DFT results

compound & symmetry & system & theory & remark & result & experiment \\
\hline
C12H18N2S4 & No. 14 & - & hybrid DFT (HSE06) & - & calculated bandgap energy 4.88 eV & - \\
GaAl2As3 & Cc & As on Al's site, site 4a at 0.5 0.08 0.5 & r2SCAN with HSE06 band edges & - & FWHM at 300 K of the luminescence from hole capture by a centre of charge 0 0.20 eV & - \\
Ca2Pt4P3 & I-4m2 & - & PBEsol with spin–orbit coupling & - & superconducting pairing gap 2.9 meV; superconducting gap spread 51 %; London penetration length 170 nm; coherence length in the superconducting state 3.7 nm; electronic specific heat coefficient γ including electron-phonon enhancement 72 mJ/(K² mol of formula units); D(E_F) including both spins 0.64 per eV per atom & - \\
C26H16Te2 & P2/c & - & r2SCAN+D4 & - & hole effective mass (harmonic mean over directions) 2.266 m_e & - \\
SrPdGa & No. 194 & - & DFT (r2SCAN) & - & ω_p 5.42 eV; √⟨v_F²⟩ 6.87 ×10⁵ m/s; ρλ 12.3 ×10⁻¹⁶ Ω m²; ω_p,min 3.97 eV; maximum plasma frequency 6.01 eV; electrical resistivity times electron mean free path (ρ·λ) for transport along the best axis 10.3 ×10⁻¹⁶ Ω m² & - \\
La2Pd2Ga & C2/m & - & DFT (r2SCAN) & - & R at λ = 450 nm 42 %; R at λ = 550 nm 53 %; R at λ = 633 nm 61 %; R at λ = 650 nm 62 % & - \\
Ca3Y3Sn4 & No. 38 & - & DFT (r2SCAN) & - & Bader partial charge averaged over Ca sites 1.29 e; Bader partial charge averaged over Y sites 1.24 e; Bader partial charge averaged over Sn sites -1.90 e & - \\
silicon diselenide (110) [Ibam] covered by hafnium triselenide (001) [P2_1/m] & - & - & r2SCAN+rVV10 & - & work of interfacial separation 0.19 J/m2; minimum atom–atom distance between film and substrate 3.46 Å; interfacial dipole shift 0.01 eV & - \\
zirconia/crystalline Hf3TaN4 interface, with 2 O/nm² at the interface & - & - & r2SCAN with HSE06 band edges & a learned potential made the glass; doubtful & p-type Schottky barrier height 4.149 eV & - \\
CrTiO3(OH) & No. 26 & - & derived from displacements and Berry phases for the dielectric response (r2SCAN+U) & - & average polar-mode frequency ⟨ω⟩ 201 cm⁻¹ & - \\
Ag2CdGeTeSe3 & No. 8 & - & hybrid DFT (HSE06) & - & calculated smallest direct gap 0.70 eV; calculated band gap with SOC 0.62 eV; calculated minimum vertical band gap in the presence of SOC 0.62 eV & - \\
Nb11RuSi24 & No. 21 & - & DFT (r2SCAN) & - & mass per unit volume 5.50 g/cm3; formation energy with respect to competing phases 184 meV atom⁻¹; cohesive energy per atom 5.61 eV per atom; Fermi-level density of states 0.36 per eV per atom & - \\
CoGaF5 & No. 15 & - & r2SCAN+U shifted to the HSE06 gap & - & n(0) 1.49; ε_∞ 2.22; refractive index at 589 nm 1.50; birefringence in the long-wavelength limit 0.014; birefringence (λ = 589 nm) 0.015; Abbe number 74 & - \\
CeSi & No. 62 & - & DFT (r2SCAN) & - & ⟨ε_2^inter⟩ (800–2500 nm) 27 & - \\
YSc3Ir4 & No. 123 & - & DFT (r2SCAN) & - & enthalpy of formation -1.02 eV per atom & - \\
AgCu2TaSe4 & No. 111 & - & r2SCAN+rVV10 & - & magnetization M 0.00 Bohr magnetons per atom & - \\
MgSb2Se4 & No. 12 & - & HSE06 with spin–orbit coupling & - & intrinsic electrical conductivity divided by the relaxation time at 600 K 3.5e-05 ×10¹⁸ per Ω m s; intrinsic electrical conductivity divided by the relaxation time at 900 K 0.0032 ×10¹⁸ per Ω m s & - \\
Ti4Ag3Au5 & Imm2 & - & DFT (r2SCAN) & - & enthalpy of formation -0.23 eV per atom & - \\
MgZn4Se2Te3 & I-4m2 & -1.2% uniaxial strain along [001] & hybrid DFT (HSE06) & - & atomic volume 27.2 Å3/atom & - \\
A15 Nb3Al & - & - & r2SCANh & - & enthalpy of formation -0.25 eV per atom & formation enthalpy = -77 kJ/mol (powder, 298 K, Knudsen effusion vapour pressure) \\
CuAs2O6 & No. 15 & - & r2SCAN+U & - & magnetization M 0.00 Bohr magnetons per atom & - \\
Rb4Ce3ScSe8 & No. 166 & - & r2SCAN+rVV10 & - & Rb 4p PDOS per atom integrated over occupied states 6.0; occupied Rb 4p band center relative to the valence band maximum -11.82 eV; Ce 5d PDOS per atom integrated over occupied states 1.7; Ce 4f PDOS per atom integrated over occupied states 1.2; occupied Ce 4f band center relative to the valence band maximum -0.26 eV; Sc 3d PDOS per atom integrated over occupied states 1.5 & - \\
InU3O10 & No. 2 & - & r2SCAN+U & - & C24 18.5 GPa; C25 -1.9 GPa; C26 -41.8 GPa; C34 25.6 GPa; C35 42.2 GPa; C36 -34.4 GPa & - \\
Zr5AgBi3 & No. 193 & - & DFT (r2SCAN) & - & elastic shear modulus 57 GPa; E-modulus 145 GPa & - \\
C6H10N4O4 & No. 2 & - & r2SCAN+rVV10 shifted to the HSE06 gap & - & refractive index for 589 nm light polarised at an angle of 31° to the a-axis 1.48; refractive index at 589 nm for light polarized at 9° to b 1.81; RI at 589 nm (19° from the c axis) 2.01 & - \\
InAl4P4As & No. 160 & - & DFT (PBEsol) & - & ε_s 11.3 & - \\
Tl2SrCaBr6 & No. 146 & - & r2SCAN+rVV10 & - & effective mass of electrons 1.30 m_e & - \\
PbGa4O7 & No. 31 & - & DFT (r2SCAN) & - & incompressibility 39 GPa & - \\
26.5Ta2O5-42.6TiO2-20.6Nb2O5-10.3TeO2 glass (mol%) & - & - & r2SCAN with HSE06's shift & a learned potential made the glass & calculated Tauc optical gap 4.168 eV; refractive index at 633 nm 2.155 & - \\
CaCoIr & No. 74 & - & DFT (r2SCAN) & - & width of the photon-energy range with hyperbolic dispersion 0.00 eV; ⟨ε_2^inter⟩ (800–2500 nm) 29 & - \\
NaLiIn2Te4 & No. 82 & - & PET-OMAD-S+D3(BJ) (machine-learned potential) & - & lowest zone-center optical phonon frequency (negative if imaginary) 16.96 cm⁻¹ & - \\
Ba2SnSb2 & No. 36 & - & r2SCAN+rVV10 and r2SCAN & - & longitudinal piezoelectric e constant maximised over direction 0.28 C m⁻²; piezoelectric coefficient d_33 maximized over crystal orientation 7.5 pC/N; highest piezoelectric d constant for shear deformation 20.8 pC/N; hydrostatic charge coefficient d_h (absolute value) 1.0 pC/N; max. longitudinal piezo voltage constant g 46.6 mV m/N; highest electromechanical coupling constant K² (thickness mode) 1.0 % & - \\